DFT results

When intermetallic TiNb₃Co₇Cu (R3m) (-1.5% [112̄0] uniaxial strain) is calculated with MACE-MPA-0 (machine-learned potential), the V/N is 13 Å³/atom.
When Sr₂Li₂TiSe₅ (strontium lithium titanium selenide) (C2/m) is calculated with DFT (r2SCAN), the V/N is 24 Å³/atom.
We ran DFT (r2SCAN) on BaCu₄S₃ (barium copper sulfide) (Pnma) and found that its V/N is 18 Å³/atom. Experiment gives it a volume of 18.03 Å³/atom (diffraction).
When intermetallic CoNiSn₄ (R3̄m) is calculated with PET-OMat-S (machine-learned potential), the V/N is 20 Å³/atom.
When Cs2TlAlCl6 (Fm-3m) (+1.5% biaxial strain in the (111) plane) is calculated with DFT-PBEsol, the V/N is 31 Å³/atom.
When Sc2RuGe2 (C2/m) is calculated with DFT (r2SCAN), the V/N is 18 Å³/atom.
We ran DFT (r2SCAN) on intermetallic Ti₅Rh₄In (P4/mmm) and found that its V/N is 16 Å³/atom.
When TaTlOBr₂Cl₂ (C2) is calculated with r²SCAN+rVV10, the V/N is 26 Å³/atom.
We ran DFT (r2SCAN) on KAgHgS₂ (potassium silver mercury sulfide) (C2/m) (+3% isotropic strain within the (010) plane) and found that its V/N is 28 Å³/atom.
When LaAgCdAs₂ (lanthanum silver cadmium arsenide) (P3m1) is calculated with DFT (r2SCAN), the V/N is 24 Å³/atom.
When Ni2SnSb (P-6m2) (+2.4% biaxial strain in the (0001) plane) is calculated with MACE-MPA-0 (machine-learned potential), the V/N is 18 Å³/atom.
We ran DFT-PBEsol on B8 BaO and found that its V/N is 20 Å³/atom.
We ran DFT-PBEsol on intermetallic BaIrIn₂ (Cmcm) (+1% isotropic strain within the (001) plane) and found that its V/N is 25 Å³/atom. In experiments on unstrained BaIrIn2 (Cmcm), the volume is 25.71 Å³/atom (diffraction).
When intermetallic Zr₆RuCu₅ (Cmmm) is calculated with DFT (r2SCAN), the V/N is 17 Å³/atom.
When TaAlCo4Mo2 (P-4m2) is calculated with DFT (r2SCAN), the V/N is 13 Å³/atom.
We ran DFT (r2SCAN) on intermetallic Y₂Ni₄Ga₃Sn (P4̄m2) and found that its V/N is 17 Å³/atom.
When B2 MnNi (Pm-3m) is calculated with DFT (r2SCAN), the V/N is 12 Å³/atom. In experiments on MnNi (Pm-3m), the volume is 13.23 Å³/atom (diffraction).
When Be7BO7N (P3m1) is calculated with DFT (r2SCAN), the V/N is 7 Å³/atom.
When SrScPO (Pmc21) is calculated with DFT (r2SCAN), the V/N is 24 Å³/atom.
We ran DFT (r2SCAN) on YCo₂Ge₂ (yttrium cobalt germanide) (I4/mmm) (-1.5% isotropic strain within the (001) plane) and found that its V/N is 15 Å³/atom.
We ran DFT (r2SCAN) on Ta₂Nb₃VC₃ (tantalum niobium vanadium carbide) (P3m1) and found that its V/N is 13 Å³/atom.
We ran DFT (r2SCAN) on InSeO₄F (C2/m) and found that its V/N is 15 Å³/atom.
We ran DFT (r2SCAN) on La₃Au₄Ge₄ (lanthanum gold germanide) (Immm) and found that its V/N is 23 Å³/atom.
We ran PET-OMAD-S (machine-learned potential) on Be2Si2Bi3Sb (C2) and found that its V/N is 26 Å³/atom.